We ran WC on CdHgBeSe$_{3}$ (space group Imm2) and found that its computed E$_{g}$ (direct) is 0.325 eV.

When C2H5CuINS (space group P31c) is calculated with r²SCAN+rVV10, the zz component of the N electric-field-gradient tensor in its principal axis system is -5.00 ×10²¹ V/m², the EFG asymmetry parameter η at the N site is 0.34, the magnitude of C$_{Q}$(N) is 2.47 MHz, the frequency of the uppermost N NQR line is 2.06 MHz, the zz component of the Cu electric-field-gradient tensor in its principal axis system is -3.39 ×10²¹ V/m² and the EFG asymmetry parameter η at the Cu site is 0.20.

When hcp Er(0001) on cubic TiN(100) is calculated with r²SCAN+rVV10, the interfacial work of separation is 2.52 J/m2, the shortest interfacial contact distance is 2.34 Å and the Φ(Er) − Φ(TiN) is 0.613 eV.

We ran PBE0 on the ($\mathrm{Be_{Al}}$–$\mathrm{Li_{Al}}$) defect complex in 2H-AlN and found that its transition level ε(+/0) measured from the VBM is 0.80 eV, its transition level ε(0/−) measured from the VBM is 1.32 eV, its transition level ε(−/2−) measured from the VBM is 1.96 eV and its transition level ε(2−/3−) measured from the VBM is 3.19 eV.

When neutral $\mathrm{Vac_{V}}$ in VSbO$_{5}$ (space group C2/c) (28 atoms/cell) is calculated with r2SCAN, the total magnetization of the cell is 3 Bohr magnetons and the maximum site-projected spin moment is 0.831 Bohr magnetons.

We ran r2SCAN on Cu$_{2}$MgY$_{2}$ (space group Cmmm) and found that its volume-specific absorption cross-section σ$_{abs}$/V of a small sphere in H₂O (400–700 nm) is 26 μm²/μm³ and its volume-specific absorption cross-section σ$_{abs}$/V of a small sphere in H₂O (700–1350 nm) is 5.9 μm²/μm³.

We ran r²SCAN+rVV10 with HSE06 band edges on the hexagonal Al$_{5}$C$_{3}$N(0001)/cubic PbTiO$_{3}$(100) interface and found that its VBO (Al$_{5}$C$_{3}$N relative to PbTiO$_{3}$) is 1.68 eV and its CBO (Al$_{5}$C$_{3}$N relative to PbTiO$_{3}$) is 1.27 eV.

When AuFrS$_{2}$ (space group Cmcm) is calculated with r²SCAN+rVV10, the energy offset between the first and second valence bands is 0.02 eV.

When the (010) facet of Bi$_{3}$PtBa (space group Pmn2$_{1}$) (film thickness 19.6 Å) is calculated with PBEsol, the surface energy γ is 0.35 J/m2.

We ran r2SCAN on the (010) surface of Sr2GdO4 (space group Pbam) (ending in O over Sr) and found that its half the trace of the surface stress tensor (tensile positive) is -0.3 N/m.

We ran r2SCAN on CrZn15 (space group P-6m2) and found that its volume is 14.1 Å³/atom.

We ran HSE06+SOC on electrons as charge carriers in AuLaBaSeS$_{2}$ (space group Cmcm) and found that its Seebeck coefficient α for a doping density of 1e+18/cm³ at 600 K is -614 μV K⁻¹, its Seebeck coefficient α for a doping density of 1e+19/cm³ at 600 K is -417 μV K⁻¹, its Seebeck coefficient α for a doping density of 1e+20/cm³ at 600 K is -225 μV K⁻¹ and its Seebeck coefficient α for a doping density of 1e+21/cm³ at 600 K is -79 μV K⁻¹.

We ran r²SCAN+rVV10 on Hg$_{2}$P$_{2}$Se$_{6}$ (space group C2/c) and found that its exfoliation energy is 17.1 meV/Å², its exfoliation energy is 64 meV per atom and its monolayer E$_{vac}$ − E$_{VBM}$ is 5.95 eV.

We ran r²SCAN+U shifted to the HSE06 gap on V$_{4}$KO$_{8}$ (space group C2/m) and found that its real part of the refractive index for E ∥ b at 589 nm is 2.23, its principal refractive index at 589 nm (19° from a) is 2.29 and its refractive index at 20° from [001] at a wavelength of 589 nm is 2.92.

When TiO$_{2}$ (space group C2/m) is calculated with r²SCAN shifted to the HSE06 gap, the direct absorption edge (α = 1 μm⁻¹) is 4.12 eV, the computed energy difference ΔE (absorption onset minus band gap) is 0.32 eV, the direct absorption edge (α = 10 μm⁻¹) is 4.35 eV, the absorption coefficient at 589 nm from direct transitions is 0.00 per μm and the theoretical maximum power conversion efficiency of a 0.5 μm thick solar cell from direct absorption is 0.0 %.

When Na2ZnCoF6 (space group P21/c) is calculated with r²SCAN+U, the VB1–VB2 splitting in the spin channel of the VBM is 0.00 eV.

We ran r²SCAN+rVV10 with HSE06 band edges on Cmce Bi2TeO6(010) deposited on I-42m Cu2ZnGeS4(001) and found that its VBO (Bi$_{2}$TeO$_{6}$ relative to Cu$_{2}$ZnGeS$_{4}$) is -2.00 eV and its CBO (Bi$_{2}$TeO$_{6}$ relative to Cu$_{2}$ZnGeS$_{4}$) is -0.696 eV.

When Ba3SmIr2O9 (space group P63/mmc) is calculated with HSE06 (remark: 4f levels left out), the computed bandgap E$_{g}$ for a single spin orientation is 1.39 eV.

We ran HSE06 on SnCaO$_{3}$ (space group R-3) and found that its computed band gap is 4.82 eV. Measurements on it find a band gap of 4.4 eV (powder, optical absorption).

We ran r²SCAN+rVV10 on trigonal Te(10-10) on tetragonal Ag$_{2}$BaGeS$_{4}$(110) and found that its interfacial work of separation is 0.485 J/m2, its shortest interfacial contact distance is 2.77 Å and its interface dipole Δ is -0.120 eV.

We ran MS1 on ZnMgO$_{2}$ (space group Cmmm) (+1.5% biaxial strain in (001), no Poisson relaxation) and found that its strain energy per atom is 4.315 meV per atom and its average of the two in-plane principal stresses (tension taken as positive) is 3.540 GPa.

When InGa2AlAs4 (space group P-42m) is calculated with PBEsol, the θ$_{D}$ from the mean sound velocity is 310.8 K.

We ran rVV10 on SnGeSe$_{2}$ (space group P4/mmm) and found that its C$_{44}$ is 21.51 GPa, its Poisson's ratio (Hill) is 0.238, its longitudinal wave speed c$_{L}$ in a polycrystal is 4.171 km/s, its polycrystalline transverse sound velocity is 2.445 km/s and its θ$_{D}$ from the mean sound velocity is 271.1 K.

We ran r2SCAN on K3Cu(CN)4 (space group R3c) and found that its C11 is 25.8 GPa, its C12 is 10.8 GPa, its C13 is 15.4 GPa, its C33 is 36.3 GPa, its C44 is 6.1 GPa and its C14 is 1.4 GPa.